| formula | space group | case | theory | remark | result | experiment |
|---|---|---|---|---|---|---|
| rock salt scandium phosphide(110) surface | Fm3̄m | terminated by a half layer of ScP, with ScP beneath | DFT-r2SCAN | - | outer atoms move out from slab middle (Sc) -0.25 Å; outer atoms move out from slab middle (P) 0.00 Å | - |
| rhombohedral In₂MgSe₂S₂ | R3̄m | - | G₀W₀@r2SCAN | - | electrons' onset of fast impact ionisation by G0W0 7.66 eV; theoretical band gap by G0W0, as the ionisation rates use it 2.57 eV; lifetime of electrons 15 eV above the conduction bottom by G0W0 0.69 fs | - |
| TiNiSi-type NiMnSi | - | - | DFT-PBEsol | - | electron phonon coupling lambda (carriers by spin, minority) 0.52; transport electron phonon coupling (carriers by spin, minority) 0.54 | - |
| monoclinic ZnAg₂Y₈ | C2/m | - | DFT-r2SCAN | - | field gradient Vzz (Ag) -10.2 ×10²¹ V/m²; field gradient's asymmetry (Ag) 0.58; field gradient Vzz (Zn) 0.77 ×10²¹ V/m²; field gradient's asymmetry (Zn) 0.01; quadrupole coupling size (Zn) 2.26 MHz; highest NQR line (Zn) 0.679 MHz | - |
| Rb2MgSiS4 | I-42m | - | PET-OMAD-S (machine-learned potential) | - | shear modulus (Hill average) 15.12 GPa; Young's modulus (Hill average) 38.37 GPa; elastic constant C11 51.14 GPa; elastic constant C12 11.91 GPa; elastic constant C13 8.47 GPa; elastic constant C33 97.77 GPa | - |
| Bi2Ga4O9 | Pbam | - | DFT-r2SCAN | has imaginary modes | electronic permittivity 4.30; refractive index 2.07; birefringence 0.060; reflectance below the gap 0.122; electronic polarisability 24.4 Å³ per formula unit; highest polar longitudinal frequency 877 cm-1 | refractive index 2.172 (at 580 nm, greatest principal value, prism method) |
| ThCr2B6 | Immm | holes | r2SCAN + spin-orbit coupling | The undoped crystal's own electrons and holes change the coefficient by 10 μV/K or more up to 10²¹ per cm³ at 300 K, up to 10²¹ at 600 K and up to 10²¹ at 900 K, and the second set's often at heavier doping and lower temperature too. Those values hang on the overlap, and on giving electrons and holes the same relaxation time. r2SCAN can close a real gap | highest power factor over relaxation time (300 K) 4.0 ×10¹⁰ W/(m K² s); highest power factor over relaxation time (600 K) 6.7 ×10¹⁰ W/(m K² s); highest power factor over relaxation time (900 K) 7.0 ×10¹⁰ W/(m K² s) | - |
| melt-quenched amorphous ZnO–Ga₂O₃–SiO₂–SnO₂ (45.5 mol% ZnO, 13.6 mol% Ga₂O₃, 23.9 mol% SiO₂, 17 mol% SnO₂) | - | - | r2SCAN+rVV10 | a learned potential made the glass | density 4.838 g/cm³; Young's modulus 88.729 GPa; mean coordination of the cations 4.480; mean bond length 1.913 Å; formation energy -2.035 eV/atom | - |
| Hf2Ni4GaAl | P-3m1 | - | DFT-r2SCAN | - | states at Fermi level with spin-orbit coupling 0.60 per eV per atom | - |
| triclinic IrCaBO₅ | P1̄ | - | DFT-r2SCAN | - | nearest neighbours (B–O) 1.45 Å; nearest neighbours (Ir–O) 1.87 Å; nearest neighbours (Ca–O) 2.24 Å | - |
| tetragonal gallium monoxide | P4₁2₁2 | - | DFT-r2SCAN | - | vibrational free energy (50 K) 63 meV/atom; vibrational free energy (100 K) 61 meV/atom; vibrational free energy (200 K) 50 meV/atom; vibrational free energy (298 K) 31 meV/atom; vibrational free energy (600 K) -63 meV/atom; vibrational free energy (1000 K) -243 meV/atom | - |
| trigonal Zr₆O | P3̄1m | - | DFT-r2SCAN | - | absorption of a small sphere in water (400 to 700 nm) 13 μm²/μm³; absorption of a small sphere in water (700 to 1350 nm) 3.9 μm²/μm³ | - |